Calculated properties

According to r²SCAN, Al3AsNP in Imm2 (-1% uniaxial strain parallel to [010]) has a volume of 17.0 Å³/atom.
According to r²SCAN, La2TiN3 in C2/c has a volume of 16.1 Å³/atom.
At the r²SCAN+rVV10 level, LiLuSe2 in R-3m shows a volume of 21.8 Å³/atom.
According to HSE, BaCr2O4 in Pmmn has a volume of 13.4 Å³/atom. Experiment gives it a volume of 13.37 Å³/atom (diffraction).
According to MACE-MPA-0 (machine-learned potential), Bi2HfO6Pb in R3 has a volume of 16.3 Å³/atom.
According to HSE, Be4Mg3Se2Te5 in R3m has a volume of 25.1 Å³/atom.
According to r²SCAN, Cd4Cs3F12 in Im-3m has a volume of 18.2 Å³/atom.
According to DFT-LDA, CuAu2BiIn in P3m1 has a volume of 20.1 Å³/atom.
According to PET-OMat-S (machine-learned potential), Pt5Rh in P4/mmm has a volume of 15.4 Å³/atom.
At the r²SCAN level, HfPd5Au6 in Immm shows a volume of 16.5 Å³/atom.
According to r²SCAN, CuLaPd2 in I4/mmm has a volume of 18.6 Å³/atom.
According to PET-MAD-S 1.6 (machine-learned potential), AsIrZr in P-6m2 has a volume of 16.9 Å³/atom.
At the vdW-DF3-opt2 level, Hg2MgS2Se in I4mm shows a volume of 21.3 Å³/atom.
At the r²SCAN+U+rVV10 level, Cl4Co5O11Te4 in P-1 shows a volume of 16.2 Å³/atom.
According to r²SCAN+U, Br6MgPuTl in P-31c has a volume of 36.0 Å³/atom.
At the DFT-LDA level, Ga3Y in Pm-3m shows a volume of 18.0 Å³/atom.